{"formula": "monoclinic Mg₂NiH₄", "xc": "hybrid DFT (HSE06)", "calculated least direct gap [eV]": 2.62, "calculated band gap with spin-orbit coupling [eV]": 2.48, "expt.": "band gap = 1.68 eV (low-temperature monoclinic, powder, resistivity and reflection)"}
{"formula": "LaGa(BO3)2", "sg": "R-3", "xc": "hybrid DFT (HSE06)", "calculated least direct gap [eV]": 7.06, "calculated band gap with spin-orbit coupling [eV]": 6.74}
{"formula": "LaCuOS", "sg": "No. 129", "xc": "hybrid DFT (HSE06)", "calculated least direct gap [eV]": 2.99, "calculated band gap with spin-orbit coupling [eV]": 2.98, "density [g/cm³]": 6.12, "energy above competing phases [meV/atom]": -30, "expt.": "band gap = 3.1 eV, band gap = 3.14 eV (tetragonal layered LaCuOS-type, powder, optical absorption edge), density = 6.14 g/cm³ (measured density)"}
{"formula": "Y₂TeO₆", "sg": "No. 19", "xc": "hybrid DFT (HSE06)", "calculated least direct gap [eV]": 5.30, "calculated band gap with spin-orbit coupling [eV]": 5.26, "calculated least direct gap with spin-orbit coupling [eV]": 5.30}
{"formula": "LuSb₃O₉", "sg": "No. 11", "xc": "hybrid DFT (HSE06)", "calculated least direct gap [eV]": 3.38}
{"formula": "vanadium oxide (V₃O₇)", "sg": "No. 15", "xc": "hybrid DFT (HSE06)", "calculated least direct gap [eV]": 1.87}
{"formula": "Gd₄TiO₄Se₄", "sg": "No. 12", "xc": "hybrid DFT (HSE06)", "calculated least direct gap [eV]": 1.40, "expt.": "band gap = 0.38 eV (polycrystal, transport gap)"}
{"formula": "barium gold oxide (Ba₂AuO₃)", "sg": "No. 12", "xc": "hybrid DFT (HSE06)", "calculated least direct gap [eV]": 2.85, "calculated band gap with spin-orbit coupling [eV]": 2.35}
{"formula": "ordered GeTe₀.₇₅S₀.₂₅", "sg": "No. 13", "xc": "hybrid DFT (HSE06)", "calculated least direct gap [eV]": 0.76, "calculated band gap with spin-orbit coupling [eV]": 0.64, "calculated least direct gap with spin-orbit coupling [eV]": 0.70}
{"formula": "tin niobium oxide (SnNbO₄)", "sg": "No. 15", "xc": "hybrid DFT (HSE06)", "calculated least direct gap [eV]": 2.89, "calculated band gap with spin-orbit coupling [eV]": 2.59, "density [g/cm³]": 5.99, "energy above competing phases [meV/atom]": 64}
{"formula": "potassium tin arsenide (KSnAs)", "sg": "No. 186", "xc": "HSE06+D3", "calculated least direct gap [eV]": 1.17, "calculated band gap with spin-orbit coupling [eV]": 1.12, "density [g/cm³]": 4.35, "energy above competing phases [meV/atom]": -30, "expt.": "band gap = 0.65 eV (powder, diffuse reflectance)"}
{"formula": "Ba₃(PO₄)₂", "sg": "No. 14", "xc": "DFT (r2SCAN)", "calculated least direct gap [eV]": 4.83}
{"formula": "MgGeBr₄", "sg": "No. 12", "xc": "hybrid DFT (HSE06)", "calculated least direct gap [eV]": 3.56, "calculated band gap with spin-orbit coupling [eV]": 3.29}
{"formula": "NH4YbP2O7", "sg": "P21/c", "xc": "hybrid DFT (HSE06)", "calculated least direct gap [eV]": 4.95}
{"formula": "PdGeF₆", "sg": "No. 163", "xc": "hybrid DFT (HSE06)", "calculated least direct gap [eV]": 4.33}
{"formula": "Eu₄OBr₆", "sg": "No. 186", "xc": "hybrid DFT (HSE06)", "calculated least direct gap [eV]": 3.16}
{"formula": "ZrGeO₄", "sg": "No. 88", "xc": "hybrid DFT (HSE06)", "calculated least direct gap [eV]": 5.93, "calculated band gap with spin-orbit coupling [eV]": 5.77}
{"formula": "thallium bismuth neptunium selenide (Tl₃Bi₃NpSe₈)", "sg": "No. 166", "xc": "hybrid DFT (HSE06)", "calculated least direct gap [eV]": 0.92}
{"formula": "HfPtSi", "sg": "F-43m", "xc": "hybrid DFT (HSE06)", "calculated least direct gap [eV]": 2.81, "calculated band gap with spin-orbit coupling [eV]": 1.56, "calculated least direct gap with spin-orbit coupling [eV]": 2.88}
{"formula": "Li₄VO₄F", "sg": "No. 9", "xc": "hybrid DFT (HSE06)", "calculated least direct gap [eV]": 5.82, "calculated band gap with spin-orbit coupling [eV]": 5.73}
{"formula": "Sr2LaGa11O20", "sg": "Cm", "xc": "hybrid DFT (HSE06)", "calculated least direct gap [eV]": 4.60, "calculated band gap with spin-orbit coupling [eV]": 4.56}
{"formula": "potassium scandium aluminum oxide (K₂ScAlO₄)", "sg": "No. 82", "xc": "hybrid DFT (HSE06)", "calculated least direct gap [eV]": 5.45, "calculated band gap with spin-orbit coupling [eV]": 5.45}
{"formula": "ordered Sr₀.₅Ca₁.₅LaSbO₆", "sg": "No. 1", "xc": "DFT (r2SCAN)", "calculated least direct gap [eV]": 4.87, "calculated band gap with spin-orbit coupling [eV]": 4.66}
{"formula": "BaMgTe₂O₇", "sg": "No. 40", "xc": "hybrid DFT (HSE06)", "calculated least direct gap [eV]": 3.83, "calculated band gap with spin-orbit coupling [eV]": 3.81, "calculated least direct gap with spin-orbit coupling [eV]": 3.83}
{"formula": "chromium vanadium sulfide (CrV₂S₆)", "sg": "No. 13", "xc": "hybrid DFT (HSE06)", "calculated least direct gap [eV]": 0.76}
{"formula": "C₈H₈DyNO₉", "sg": "No. 2", "xc": "r2SCAN+rVV10", "remark": "4f levels left out", "calculated least direct gap [eV]": 3.10}
{"formula": "lanthanum magnesium titanium oxide (La₂MgTiO₆)", "sg": "No. 14", "case": "on the r2SCAN structure", "xc": "CAM-B3LYP", "calculated least direct gap [eV]": 8.10}
{"formula": "K2NaMoO4", "sg": "I-4", "xc": "hybrid DFT (HSE06)", "calculated least direct gap [eV]": 2.27}
{"formula": "Bi2AlS4Cl", "sg": "C2/m", "xc": "hybrid DFT (HSE06)", "calculated least direct gap [eV]": 2.55, "calculated band gap with spin-orbit coupling [eV]": 2.14, "calculated least direct gap with spin-orbit coupling [eV]": 2.25}
{"formula": "NaLiTeF6", "sg": "P42nm", "xc": "DFT (r2SCAN)", "calculated least direct gap [eV]": 4.48, "calculated band gap with spin-orbit coupling [eV]": 4.26}
{"formula": "barium bismuth indium sulfide (Ba₂BiInS₅)", "sg": "No. 36", "xc": "hybrid DFT (HSE06)", "calculated least direct gap [eV]": 2.83}
{"formula": "Ba₆SbB₃S₁₂", "sg": "No. 14", "case": "on the r2SCAN+rVV10 structure", "xc": "r2SCAN0", "calculated least direct gap [eV]": 4.28}